1. hafnium nitride Hf$_{2}$N (Pnnm, #58): r2SCAN electric field gradient V$_{zz}$ at Hf 19.2 ×10²¹ V/m², EFG asymmetry (Hf) 0.31, magnitude of e²qQ/h at the Hf site 1567 MHz, highest NQR transition frequency for Hf 333 MHz, electric field gradient V$_{zz}$ at N 0.35 ×10²¹ V/m², EFG asymmetry (N) 0.18
2. Y$_{0.75}$Gd$_{0.25}$TaO$_{4}$ (C2/c, #15), configurationally random alloy: r2SCAN regular-solution interaction parameter 0.019 eV per shared site, ρ 7.86 g/cc, deviation from Vegard's law, (V − V$_{Vegard}$)/V$_{Vegard}$ 0.0 %
3. CsAgBr$_{2}$Cl (I4/mmm, #139): PBEsol mean atomic volume 29.7 Å³ per atom
4. Si(SO$_{4}$)$_{2}$ (C2/m, #12), calculated at 600 K: r²SCAN+rVV10 median MFP of heat-carrying phonons 3.8 nm, v$_{median}$ of heat-carrying phonons 4.8 km s⁻¹, median heat-carrier lifetime 0.78 ps
5. scandium nickel boride ScNi$_{3}$B (Pm$\bar{3}$m, #221): r2SCAN mean atomic volume 11.7 Å³ per atom
6. magnesium niobium oxide MgNb$_{2}$O$_{4}$ (Pbcm, #57), (011) slab, terminated by half a layer of Nb over 2 O, MgNb, 2 O and Nb, from the bulk band edges: HSE06 CBM depth below vacuum 2.03 eV
7. manganese scandium oxide MnSc$_{2}$O$_{4}$ (Fd$\bar{3}$m, #227), (311) slab: r2SCAN γ$_{surf}$ 1.50 J/m^2
8. barium tungsten oxide BaWO$_{4}$ (Cmcm, #63): r2SCAN ⟨q$_{Bader}$⟩(Ba) 1.66 e, ⟨q$_{Bader}$⟩(W) 3.11 e, ⟨q$_{Bader}$⟩(O) -1.19 e
9. CdCr$_{2}$Se$_{4}$ spinel: r²SCAN+rVV10 calculated band gap 0.90 eV [measured: band gap 1.3 eV (300 K)]
10. Cs$_{2}$AgCuBr$_{4}$Cl$_{2}$ (I4/mmm, #139): r²SCAN+U+rVV10 first-neighbor distance r(Cu–Br) 2.39 Å, first-neighbor distance r(Ag–Cl) 2.42 Å, first-neighbor distance r(Cs–Cl) 3.69 Å
11. copper niobium oxide Cu$_{3}$NbO$_{4}$ (I$\bar{4}$2m, #121): r2SCAN ρ 5.84 g/cc, energy above the lowest-energy combination of other phases 206 meV/atom, crystal binding energy relative to isolated atoms 5.03 eV per atom, DOS at the Fermi level 0.04 per eV per atom
12. FrK3S2 (Pmc21): r²SCAN+rVV10 calculated band gap 2.59 eV
13. CuScHfS4 (Imma), N on S's site, site 8h at 0 0.01 0.25: r²SCAN with HSE06 band edges (0/-1) defect level above the top of the valence band 0.01 eV, (0/-1) defect level below the bottom of the conduction band 0.89 eV
14. Sc3AlO6 (R-3): HSE06 calculated E$_{g}$^dir 6.35 eV, ρ 3.91 g/cc, energy above the lowest-energy combination of other phases -1 meV/atom
15. AgF3 (P3221): r2SCAN shear modulus 12 GPa, Young's modulus 31 GPa
16. CaMg$_{4}$In$_{15}$ intermetallic (P4/mmm, #123): r2SCAN Re ε$_{r}$ at 633 nm wavelength -37, dielectric loss factor ε″ at 633 nm wavelength 16
17. TbBi$_{2}$O$_{4}$Br (P4/mmm, #123), N$_\text{O}$: r²SCAN with HSE06 band edges ZPL energy for hole capture by the -1 charge state 1.26 eV, lattice relaxation energy for hole capture by the -1 charge state 0.87 eV, ⟨ħω⟩ (h⁺ capture, initial q = -1) 25 meV, lower bound on the Huang–Rhys factor S for hole capture in charge state -1 35.3, classical barrier ΔE$_{b}$ for non-radiative hole capture in the -1 charge state 0.04 eV
18. Al5Si18C20PN4 (Pm), (12-1) surface: r2SCAN (remark: may be polar) γ$_{surf}$ 3.29 J/m^2
19. InSn$_{2}$BrCl$_{4}$ (I4/mcm, #140): r2SCAN ρ 3.96 g/cc, energy above the lowest-energy combination of other phases 40 meV/atom, crystal binding energy relative to isolated atoms 2.96 eV per atom
20. CaLa11 (P6/mmm): r2SCAN La 5d orbital occupancy per atom 2.3, centre of gravity of the occupied La 5d states with respect to the Fermi energy -0.83 eV, La 4f orbital occupancy per atom 0.1, centre of gravity of the occupied La 4f states with respect to the Fermi energy -0.53 eV
21. potassium rhenium iodide K$_{2}$ReI$_{6}$ (P2$_{1}$/c, #14), calculated at 300 K: r²SCAN+rVV10 κ$_{lat}$ 0.34 W/(m·K), k$_{L}$ (no isotope scattering) 0.35 W/(m·K), phonon thermal conductivity for a grain size of 100 nm 0.30 W/(m·K), lattice component of thermal diffusivity 0.33 mm²/s, isochoric heat capacity per unit volume 1.06 MJ/(m³ K), anharmonic phonon line width in % of frequency (heat-capacity-weighted average) 6.9
22. amorphous Ge44As26Se20Te10: r²SCAN+rVV10 (remark: a learned potential made the glass) harmonic lattice specific heat C$_{V}$ at 500 K 0.306 kJ/(kg K), harmonic lattice specific heat C$_{V}$ at 600 K 0.308 kJ/(kg K)
23. potassium copper plutonium selenide K$_{2}$Cu$_{2}$PuSe$_{4}$ (C2/m, #12): r²SCAN+rVV10 electron effective mass 5.60 mₑ
24. 3R-WSe$_{2}$: r²SCAN + SOC (remark: The undoped crystal's own electrons and holes change the coefficient by 10 μV/K or more up to 10¹⁸ per cm³ at 900 K, and the second set's often at heavier doping and lower temperature too. Those values hang on the gap, and on giving electrons and holes the same relaxation time. r2SCAN usually makes a gap too narrow. HSE06 gives these bands a gap of 1.36 eV) intrinsic conductivity normalised by the relaxation time τ at 600 K 0.00030 ×10¹⁸ per Ω m s, intrinsic conductivity normalised by the relaxation time τ at 900 K 0.017 ×10¹⁸ per Ω m s